- KPtF6, (11-20) thin film, thickness ≈ 7 Å, Cl substituted for the outermost F: DFT-HSE06 theoretical band gap E_g 0.00 eV
- AcAu4Zn6 in No. 187, (10-10) face: DFT-r2SCAN surface formation energy 1.03 J m-2
- CsGa3Te4 in No. 10: r2SCAN+rVV10 density ρ 5.01 g/cc, signed distance to the hull of all other phases (positive above) 41 meV/atom, cohesive energy E_c 3.10 eV per atom
- Ti6Mn3Al2Tl in No. 65: DFT-HSE06 lowest zone-centre optic mode frequency (negative when imaginary) 99.41 cm⁻¹
- SnGeSiO6 in No. 149: DFT-r2SCAN (remark: signs depend on the cell's orientation) e14 component of the piezoelectric stress tensor 0.09 C/m2, e22 component of the piezoelectric stress tensor 0.13 C/m2
- La2O3 in No. 148: DFT-r2SCAN theoretical band gap E_g 4.04 eV; vs experimental value: La2O3 (P-3m1): band gap = 5.4 eV (single crystal, optical absorption edge)
- WIr2Zn2 in No. 65: DFT-r2SCAN occupation n_5d per W atom 4.9, mean energy of the filled tungsten 5d states measured from the Fermi level -3.37 eV, occupation n_5d per Ir atom 8.1, mean energy of the filled iridium 5d states measured from the Fermi level -3.23 eV, occupation n_3d per Zn atom 10, mean energy of the filled zinc 3d states measured from the Fermi level -7.35 eV
- Ga2ZrO5 in No. 63: DFT-r2SCAN enthalpy of formation -2.61 eV per atom
- orthorhombic silicon disulfide (010)/orthorhombic PbBi2S4 (001) junction: r2SCAN+rVV10 with HSE06 band edges valence band offset ΔE_v (positive if lower in PbBi2S4) -0.826 eV, conduction band offset ΔE_c (positive if lower in PbBi2S4) 1.77 eV
- CoNiCu in No. 99: HISS magnetic moment per atom 0.89 μB/atom
- SrMg2Sb2 in No. 164: r2SCAN+rVV10 strontium phonon band centre 102 cm⁻¹, magnesium phonon band centre 215 cm⁻¹, antimony phonon band centre 107 cm⁻¹
- CsCu2Sc3Se6 in C2/m: DFT-r2SCAN energy above the convex hull 0.0 meV/atom, cohesive energy E_c 4.49 eV per atom, density ρ 4.93 g/cc
- GeSSe, As substituting for Se in a sheet, 5.56% As: optB88-vdW (remark: doubtful) WF 4.11 eV
- Sr2Au5Ga2 in No. 123: DFT-r2SCAN bare plasma frequency ω_pl 5.23 eV, RMS Fermi velocity 8.35 ×10⁵ m/s, ρ_0 × λ 16.4 ×10⁻¹⁶ Ω m², smallest intraband plasma frequency 4.70 eV, maximum Drude plasma frequency 5.48 eV, ρ_0λ along the best axis 15.2 ×10⁻¹⁶ Ω m²
- PtPdIn in No. 12, sheared by +3.6% between the [010] and [001] axes: DFT-r2SCAN lowest zone-centre optic mode frequency (negative when imaginary) 68.70 cm⁻¹
- LiNpSn2Br8 in No. 10: r2SCAN+rVV10 CBM effective mass 33.00 m₀